## GeSb$_2$Te$_4$(0001)/KInTe$_2$(110) interface, fit 2
r²SCAN+rVV10 results
ideal work of separation (W$_{sep}$): 0.227 J/m2
shortest nearest-neighbor distance across the interface: 3.54 Å
dipole-induced potential shift at the interface: 0.647 eV

## Sc$_5$Pd$_4$Zn in P4/mmm
r2SCAN results
ω$_p$: 5.42 eV
root mean square (RMS) electron velocity on the Fermi surface: 5.47 ×10⁵ m/s
ρλ: 9.52 ×10⁻¹⁶ Ω m²
lowest Drude plasma frequency: 4.77 eV
largest principal plasma frequency: 5.72 eV
resistivity × MFP along the best axis: 8.85 ×10⁻¹⁶ Ω m²

## NdGaO$_3$ in Pnma, at 300 K
r2SCAN results
lattice thermal conductivity along the a axis: 5.4 W/m-K
lattice thermal conductivity κ$_l$ in the b direction: 6.7 W/m-K
κ$_L$,c: 7.1 W/m-K
expt.: thermal conductivity 5.9 W/(m K) (295 K, dc heated bar)

## SrCuIn4 in Cmcm
r2SCAN results
ħω_p (intraband, unscreened): 5.02 eV
lowest of the three principal unscreened plasma energies: 4.75 eV
lowest plasmon frequency: 11.36 eV
−ε′/ε″ (633 nm): 0.86
solar absorptance of an opaque sample: 26 %
visible light transmittance of a 10 nm film: 20 %

## AuNi₄Er in #216
r2SCAN results
remark: metallic, and in good metals electrons carry most of the heat
ratio of bulk to shear moduli (K/G): 2.20
speed of sound (longitudinal): 4.68 km s⁻¹
sound velocity v$_T$ (shear mode): 2.49 km s⁻¹
mean sound velocity v$_m$: 2.78 km s⁻¹
θ$_D$: 347 K
minimum lattice thermal conductivity: 0.94 W/m-K

## LaAuCu$_4$ in F$\bar{4}$3m
PBEsol results
lowest zone-center optical phonon frequency (negative if imaginary): 82.40 cm^-1
λ: 0.257
electron mean free path at room temperature: 8.838 nm

## Y6FeTe2 in P-62m
r²SCAN with spin–orbit coupling results
μ$_{orb}$ of Fe (spins ∥ a): 0.046 μ_B

## (001) Cu$_{10}$Hg$_3$Zn$_2$Sn$_5$S$_{20}$ surface in C2, Hg-terminated, with S, Cu, S, Sn and S beneath, from the bulk band edges
r2SCAN results
surface electron affinity χ: 5.53 eV

## (10$\bar{1}$) C$_{30}$H$_{28}$Co$_2$N$_6$O$_{10}$ surface in P$\bar{1}$, terminated by H (out of CH$_2$), with 3 H (out of C$_2$H$_3$O), C$_2$H$_2$ (out of C$_3$H$_3$), C, 2 N (out of CoHN$_2$), 2 C (out of C$_2$O), CO (out of CNO), 2 H, C (out of CH), H, H, O, H, CH, a half layer of H, CN (out of CNO), C$_2$O, CoHN$_2$, C, C$_3$H$_2$ (out of C$_3$H$_3$) and C$_2$H$_3$O beneath, from the bulk band edges
HSE06 results
surface ionization potential: 5.37 eV

## FeGa$_3$ in P4$_2$/mnm
rVV10 results
lattice parameter a: 6.314 Å
cell length c: 6.628 Å
expt.: a = 6.253, c = 6.546 Å (1.5 K, neutron powder diffraction)

## MgIr2Zn6 in R-3m, (11-20) surface, 14.6 Å film
PBEsol results
density of states within about 0.2 eV of the Fermi energy: 0.331 states/eV per atom

## Sb3Te2S2 in C2/m
G0W0 from r²SCAN results
τ$_e$ at 2 eV (G₀W₀): 6.0 fs
G0W0 electron inelastic scattering length at 2 eV: 3.6 nm
G0W0 electron inelastic scattering length at 5 eV: 1.52 nm
τ$_h$ at 2 eV (G₀W₀): 13.0 fs
hole λ$_{inel}$ (2 eV, G₀W₀): 5.3 nm

## Fm-3m YN(100) on P63/mmc WSe2(0001)
r²SCAN+rVV10 with HSE06 band edges results
E$_v$(film) - E$_v$(substrate): 0.800 eV
E$_c$(film) - E$_c$(substrate): 0.449 eV

## RhSn$_2$ in Cmce, at 300 K
r2SCAN results
remark: metallic, and in good metals electrons carry most of the heat; the lattice part leaves out scattering by electrons, so may be too high
lattice thermal conductivity along the a axis: 3.4 W/m-K
lattice thermal conductivity κ$_l$ in the b direction: 4.0 W/m-K
κ$_L$,c: 4.0 W/m-K

## Ag$_6$AlF$_8$ in P$\bar{3}$m1
r2SCAN results
wavelength of the reflectance dip: 720 nm
minimum reflectance of the dip: 1 %

## VBr2 in P-3m1
r²SCAN+U+rVV10 results
ΔE$_{hull}$: 0.0 meV per atom
volumetric mass density: 4.56 g cm⁻³
expt.: density 4.61 g/cm³ (X-ray density)